First-principles data

| crystal | symmetry | system | method | remark | result | expt. |
|---|---|---|---|---|---|---|
| Pnma Ru2Si(001) on P4/nmm SrTiN2(001) | - | - | r²SCAN+rVV10 with HSE06 band edges | this method failed a lab check: a barrier's change between two metals on one substrate | electron barrier 0.15 eV; hole barrier 1.77 eV | - |
| MgAg2Ga | P63/mmc | - | r2SCAN | - | electrons per atom (filled shells, Ag 4d) 9.8; band centre from the Fermi level (filled shells, Ag 4d) -5.43 eV; electrons per atom (filled shells, Ga 4s) 1.5; band centre from the Fermi level (filled shells, Ga 4s) -6.37 eV; electrons per atom (filled shells, Ga 4p) 2.8; band centre from the Fermi level (filled shells, Ga 4p) -2.97 eV | - |
| C49 TiGe2 | - | - | r2SCAN | - | volume 16.1 Å³/atom | TiGe2 (Fddd): volume 15.97 Å³/atom (diffraction) |
| Cs2HgPb | Cmcm | - | r2SCAN | - | electrons per atom (filled shells, Cs 5p) 6.0; band centre from the valence band top (filled shells, Cs 5p) -10.41 eV; electrons per atom (filled shells, Hg 5d) 9.9; band centre from the valence band top (filled shells, Hg 5d) -7.25 eV; electrons per atom (filled shells, Pb 6s) 1.8; band centre from the valence band top (filled shells, Pb 6s) -7.99 eV | - |
| Mn2ZrGe4O12 | P4/nbm | 600 K | r²SCAN+U | - | median free path (heat carriers) 14 nm; median speed (heat carriers) 3.2 km/s; median lifetime (heat carriers) 3.6 ps | - |
| NaBa2SbO | P4/mmm | - | HSE06 | - | energy of formation -1.63 eV/atom | - |
| high-pressure hexagonal Li2CO3 | - | - | r2SCAN | - | hole mass (in the ab plane) 1.7 m_e; hole mass (along c) 4.9 m_e | - |
| Ni2InTe | Pbcm | - | r2SCAN | - | states at Fermi level with spin-orbit coupling 0.60 per eV per atom | - |
| BaPb2HgF8 | Pmmm | - | r2SCAN | - | volume 17.1 Å³/atom | - |
| TiRhCuGa | F-43m | - | r2SCAN | - | lowest optical phonon at the zone centre (negative if imaginary) 114.3 cm⁻¹ | - |
| HfTiS6 | Pm | - | r²SCAN+rVV10 | - | gap slope with pressure 7.3 meV/GPa; calculated gap slope with log volume -0.29 eV; calculated least direct gap slope with log volume -0.62 eV; hydrostatic bulk modulus 39.5 GPa | - |
| YScAl2O6 | Pmc21 | - | HSE06 | - | bulk modulus in HSE06 220 GPa; shear modulus in HSE06 125 GPa; Young's modulus in HSE06 315 GPa | - |
| LaNiC2 | Amm2 | - | r2SCAN | metallic, and in good metals electrons carry most of the heat | electronic thermal conductivity by Wiedemann Franz at 300 K 9.2 W/(m K); bulk over shear modulus 1.70; longitudinal sound speed 6.16 km/s; transverse sound speed 3.53 km/s; mean sound speed 3.92 km/s; Debye temperature 486 K; minimum lattice thermal conductivity 1.3 W/(m K) | Debye temperature 445 K (orthorhombic Amm2, calorimetric, low-temperature specific heat) |
| BaAg2SiTe3Se | Cm | - | HLE16 | doubtful | mean electron mass 0.66 m_e | - |
| WMnMoAl | F-43m | - | HSE06 | - | lowest optical phonon at the zone centre (negative if imaginary) 176.5 cm⁻¹ | - |
| Sn2Ge9C | P3m1 | - | r2SCAN | - | density of states within about 0.4 eV of the Fermi level 0.115 states/eV per atom | - |
| Na2Ga3Sb3 | Pnma | - | r²SCAN+rVV10 | - | nearest neighbours (Ga–Ga) 2.52 Å; nearest neighbours (Ga–Sb) 2.62 Å; nearest neighbours (Na–Ga) 3.03 Å; nearest neighbours (Na–Sb) 3.21 Å | - |
| tetragonal ZnGeAs2(110) with a cubic GaAs(110) overlayer | - | - | r²SCAN+rVV10 with dielectric-dependent hybrid r²SCAN band edges | not checked against measurements | valence offset (film less substrate) -0.13 eV; conduction offset (film less substrate) 0.24 eV | - |
| Nb2V4Au3C3 | C2/c | - | r2SCAN | - | plasma frequency 3.37 eV; rms Fermi velocity 2.84 ×10⁵ m/s; resistivity times mean free path 13.4 ×10⁻¹⁶ Ω m²; lowest plasma frequency 2.68 eV; highest plasma frequency 3.66 eV; resistivity times mean free path along best axis 11.5 ×10⁻¹⁶ Ω m² | - |
| Na3Li3Fe2F12 | Ia-3d | 300 K | r²SCAN+U | - | cubic forces at classical thermal displacements percent of harmonic 23; four phonon percent of heat carrying phonons scattering 13; tunnelling percent of conductivity 51 | - |
| MnCuBi | P4/nmm | - | r2SCAN | - | bulk modulus 60 GPa | - |
| KCrF3 | P4/mmm | - | r²SCAN+U | - | mean electron mass 2.30 m_e | - |
| rhombohedral Al4C3(0001) with a rhombohedral Bi2Te2S(0001) overlayer | - | - | r²SCAN+rVV10 with HSE06 band edges | - | valence offset (film less substrate) -0.134 eV; conduction offset (film less substrate) -2.04 eV | - |
| CaLa2MgIr | P4/mmm | - | r2SCAN | - | field gradient Vzz (Mg) -4.09 ×10²¹ V/m²; field gradient's asymmetry (Mg) 0.00; quadrupole coupling size (Mg) 19.7 MHz; highest NQR line (Mg) 5.90 MHz | - |
| Ti2MnIr | P4/mmm | - | r2SCAN | - | colour CIELAB (L*) 83; colour CIELAB (a*) 1; colour CIELAB (b*) 1; colour CIELAB (C*) 1 | - |
| tetragonal PdS(001) with a cubic CaS(100) overlayer | - | - | r²SCAN+rVV10 with HSE06 band edges | - | valence offset (film less substrate) -0.468 eV; conduction offset (film less substrate) 2.05 eV | - |
| (120) LiZn4AuSi4F30 surface | P-1 | - | HSE06, as a correction to r²SCAN+rVV10 | - | surface ionisation energy by HSE06 11.72 eV; surface electron affinity by HSE06 at the most stable face 8.10 eV | - |
| FrNi(SeO4)2 | P-1 | - | HSE06 | - | sizes of the largest moments within atomic spheres (Ni) 0.96 μB | - |
| C24H16N8O12 | P-1 | - | r²SCAN+rVV10 | - | mean electron mass 7.80 m_e | - |
| Ti-doped ZrO2 glass (16 cation % Ti) | - | - | r²SCAN+rVV10 | a learned potential made the glass | electronic dielectric constant 4.84; static dielectric constant 25.5 | - |
| RbK2MgCl5 | Immm | - | r²SCAN+rVV10 | - | electron density of states mass 0.45 m_e; effective density of conduction states at 300 K 7.6e+18 per cm³; distance to the next conduction band 1.51 eV; hole mass 2.3 m_e; hole density of states mass 7.9 m_e; effective density of valence states at 300 K 5.6e+20 per cm³ | - |
| SrLa2F8 | Cm | holes | r²SCAN with spin–orbit coupling | - | Seebeck coefficient at 300 K (doping 1e+18 per cm³) 698 μV/K; Seebeck coefficient at 300 K (doping 1e+19 per cm³) 499 μV/K; Seebeck coefficient at 300 K (doping 1e+20 per cm³) 302 μV/K; Seebeck coefficient at 300 K (doping 1e+21 per cm³) 122 μV/K | - |